Computed values

## CaCo₂Si₂ in I4/mmm, tetragonal, +2.4% biaxial strain in the (001) plane
r2SCAN results
remark: without LO-TO splitting
highest optical phonon frequency at Γ: 376 cm-1

## CaO₃ in Aea2, orthorhombic
r2SCAN results
remark: without LO-TO splitting
highest optical phonon frequency at Γ: 928 cm-1

## Sr(AsF₆)(BF₄) in Pnma, orthorhombic
r2SCAN results
remark: has imaginary modes; without LO-TO splitting
highest optical phonon frequency at Γ: 1120 cm-1

## Cu₂MnTi₂O₈ in C2/m, monoclinic
r2SCAN+U results
remark: without LO-TO splitting
highest optical phonon frequency at Γ: 713 cm-1

## Cs2P2Se6 in Immm
r2SCAN+rVV10 results
remark: without LO-TO splitting
highest optical phonon frequency at Γ: 509 cm-1

## Co₂Al₂Si in P3̄m1, trigonal
HSE06 results
remark: without LO-TO splitting
highest optical phonon frequency at Γ: 395 cm-1

## GaBr2I in C2/m
r2SCAN+rVV10 results
remark: without LO-TO splitting
highest optical phonon frequency at Γ: 167 cm-1

## KTl₂TaO₄ in Cm, monoclinic
SevenNet-0 (machine-learned potential) results
remark: without LO-TO splitting
highest optical phonon frequency at Γ: 800 cm-1

## zircon-type neodymium orthovanadate
r2SCAN0 results
remark: without LO-TO splitting
highest optical phonon frequency at Γ: 944 cm-1
experimental value: highest zone-centre phonon 871.1 cm⁻¹ (Raman)

## TlZnInI₂Br₄ in C2, monoclinic
rev-vdW-DF2 results
remark: without LO-TO splitting
highest optical phonon frequency at Γ: 177 cm-1

## ZrSn₂S₅Se in P3m1, trigonal, +1.6% biaxial strain in the (0001) plane, other dimensions held
rVV10 results
remark: without LO-TO splitting
highest optical phonon frequency at Γ: 314 cm-1

## Sc₄OSe₃ in Cmmm, orthorhombic
MACE-MPA-0 (machine-learned potential) results
remark: without LO-TO splitting
highest optical phonon frequency at Γ: 357 cm-1

## ordered Ge₀.₅Si₂.₅C in R3m, rhombohedral
r2SCAN results
remark: without LO-TO splitting
highest optical phonon frequency at Γ: 769 cm-1

## LaYZn₂In₂ in P3̄m1, trigonal
PBEsol results
remark: without LO-TO splitting
highest optical phonon frequency at Γ: 191 cm-1

## BaCd₂ in P6/mmm, hexagonal
PBEsol results
remark: without LO-TO splitting
highest optical phonon frequency at Γ: 109 cm-1

## BaSbO₃ in R3̄, rhombohedral
SevenNet-0 (machine-learned potential) results
remark: without LO-TO splitting
highest optical phonon frequency at Γ: 417 cm-1
experimental value: BaSbO3 (breathing-distorted cubic perovskite, Fm-3m): highest zone-centre phonon 672 cm⁻¹ (powder, Raman scattering)